DFT results

compound & space group & system & method & remark & result & experimental value \\
\hline
Ca$_2$PdPt$_3$Ga$_4$ & P$\bar{4}$m2 & - & r2SCAN & - & real part ε$_1$ of the complex permittivity for 633 nm light -13; dielectric loss factor ε″ at 633 nm wavelength 14 & - \\
LaPd$_2$Al$_2$ & I4/mmm & - & r2SCAN & - & magnitude of e²qQ/h at the Pd site 15.8 MHz; highest nuclear quadrupole resonance frequency of palladium 4.74 MHz; principal EFG component V$_{zz}$ at the Al site 0.50 ×10²¹ V/m²; asymmetry parameter of the electric field gradient at Al 0.00; magnitude of e²qQ/h at the Al site 1.79 MHz; highest nuclear quadrupole resonance frequency of aluminum 0.536 MHz & - \\
amorphous Bi$_{0.68}$Pb$_{0.32}$O$_{1.34}$ & - & - & r2SCAN+rVV10 & a learned potential made the glass; the cells have voids & mass density 8.05 g/cm3 & - \\
diamond (carbon) & - & C–Sn complex (C$_{i}$–Sn$_{C}$) & HSE06 & Sn_C–C_i(-2) may not be converged & total spin moment for q = -2 0 μB & - \\
sodium bismuth uranium selenide Na3Bi2USe6 & C2/m & - & r2SCAN+rVV10 & - & electron effective mass 0.65 m_e & - \\
CsLiReCl6 & P312 & - & r2SCAN+rVV10 & - & Re-projected spin moment magnitude from a calculation with spin-orbit coupling 1.79 μB & - \\
Cu$_6$AmO$_8$Cl & Fm$\bar{3}$m & - & r2SCAN+U & - & reflectance (λ = 450 nm) 24 %; reflectance (λ = 550 nm) 23 %; reflectance (λ = 633 nm) 23 %; reflectance (λ = 650 nm) 23 % & - \\
amorphous Ge$_{24}$S$_{46}$Te$_{30}$ & - & - & r2SCAN with HSE06's shift & a learned potential made the glass & refractive index n at λ = 1550 nm 2.639 & - \\
(010)-oriented Ba$_2$MnO$_3$ surface & C2/c & 2 Ba termination above 2 O & r2SCAN+U & - & surface energy per unit area 0.65 J/m^2 & - \\
Pd$_{17}$In$_4$Se$_4$ & I4/m & - & r2SCAN & - & E$_{form}$ -0.43 eV per atom & - \\
(111)-oriented TlBrF surface & Pm & - & r2SCAN+rVV10 & - & surface energy per unit area 0.29 J/m^2 & - \\
RuCuGa$_2$ & P4/mmm & - & r2SCAN & - & mean atoms-in-molecules (AIM) basin volume for Ru 16.6 Å^3; mean atoms-in-molecules (AIM) basin volume for Cu 12.5 Å^3; mean atoms-in-molecules (AIM) basin volume for Ga 12.2 Å^3 & - \\
YOF & P21/c & S on F's site & r2SCAN with HSE06 band edges & further charges may be stable & transition level (3+/+) above E$_v$ 1.57 eV; transition level (3+/+) below E$_c$ 5.08 eV; donor level (+/0) above E$_v$ 1.73 eV; donor level (+/0) below E$_c$ 4.93 eV; acceptor level (0/-) above E$_v$ 1.86 eV; acceptor level (0/-) below E$_c$ 4.80 eV & - \\
m-gallium telluride & - & - & r2SCAN+rVV10 & - & m$_h$* (DOS) 0.96 m_e; effective density of states for holes at T = 300 K 2.3e+19 per cm³; energy separation ΔE to the next valence band 0.18 eV & - \\
La4ScIn3 & I4/mmm & - & r2SCAN & - & bulk modulus B$_0$ 41 GPa & - \\
K$_2$Mg(CO$_3$)$_2$ (potassium magnesium carbonate) & R$\bar{3}$m & calculated at 300 K & r2SCAN & - & size of cubic forces relative to harmonic forces in per cent for classical thermal motion 14 & - \\
Co3(AsO4)2 & P21/c & - & r2SCAN+U & - & energy above the convex hull 10 meV/atom; ρ 4.89 g/cm3 & density = 5.2 g/cm³ (single crystal, X-ray density, X-ray diffraction) \\
TaNb$_2$C$_2$ & Immm & - & HISS+SOC & - & computed E$_g$ 0.00 eV & - \\
Pd$_2$Cu$_2$Au$_3$ & C2/m & - & r2SCAN & - & computed E$_g$ 0.00 eV & - \\
CaSnO$_3$ (calcium stannate) & C2/c & - & r2SCAN + SOC & - & valence-band spin-splitting energy 0.00 meV; valence-band spin-splitting coefficient α 0.00 eV Å; conduction-electron spin splitting 0.00 meV; conduction-band spin-splitting constant α 0.00 eV Å & - \\
K$_4$BeBi$_2$ & R$\bar{3}$m & - & HSE06 & - & computed min. direct gap 1.11 eV; computed SOC-corrected band gap 0.59 eV; computed minimum direct band gap with spin-orbit coupling 0.59 eV & - \\
SrZnSb & C2/m & - & r2SCAN+rVV10 and r2SCAN & - & α$_e$ 0.523; electron polaron binding energy 9.6 meV; m*$_{pol}$ (electron) 0.43 m_e; hole Fröhlich parameter α$_h$ 0.488; hole polaron stabilization energy 9.1 meV; h⁺ polaron eff. mass 0.40 m_e & - \\
InBr (indium(I) bromide) & Cmcm & - & r2SCAN+rVV10 & - & B/G ratio 2.20; longitudinal speed of sound 2.56 km/s; transverse sound velocity 1.36 km/s; average sound velocity 1.52 km/s; T$_D$ 144 K; minimum lattice thermal conductivity κ$_{min}$ 0.30 W/m-K & - \\
orthorhombic-I ZrO2 & Pbca & +1.5% shear strain between [010] and [001] & GW (G₀W₀@r2SCAN) & - & computed lowest direct band-gap energy E$_{dir}$ 5.445 eV & unstrained ZrO2 (monoclinic, P21/c): smallest direct gap = 5.3 eV (electron energy loss spectroscopy) \\
LaCeH$_2$Se$_2$ & P$\bar{6}$m2 & - & r2SCAN & - & principal EFG component V$_{zz}$ at the La site 8.17 ×10²¹ V/m²; asymmetry parameter of the electric field gradient at La 0.03; magnitude of e²qQ/h at the La site 40.7 MHz; highest nuclear quadrupole resonance frequency of lanthanum 8.72 MHz; principal EFG component V$_{zz}$ at the Se site 2.87 ×10²¹ V/m²; asymmetry parameter of the electric field gradient at Se 0.06 & - \\
Na$_4$CP$_2$O$_7$·2H$_2$O & P$\bar{4}$ & neutral C monovacancy (V$_{C}$), C-rich & r2SCAN+rVV10 & - & defect formation energy without geometry optimisation 4.00 eV; ΔM$_{tot}$ 0.0 μB & - \\
Ag$_6$OsF$_{12}$ & R$\bar{3}$ & - & r2SCAN & - & magnetic moment per atom 0.00 μB per atom & - \\
P2Te2O9 & Cc & - & r2SCAN & - & specific heat capacity at 300 K 0.481 J g⁻¹ K⁻¹ & - \\
MgVI$_4$ & R$\bar{3}$m & +2.4% axial strain in the [11$\bar{2}$0] direction & PBE0 & - & largest atomic spin magnetic moment 2.837 μB & - \\
TiMo5 & Cmmm & on the lattice of VMo5 & r2SCAN & - & softest optical mode frequency at q = 0 (negative if unstable) 198.7 cm^-1 & - \\
La$_2$MgCoSn & P4/mmm & - & r2SCAN & - & bulk modulus B$_0$ 56 GPa & - \\
SrHg2Ge2 & I4/mmm & on the lattice of SrHg2In2 & r2SCAN & without LO-TO splitting & highest optical phonon frequency at Γ 108 cm^-1 & - \\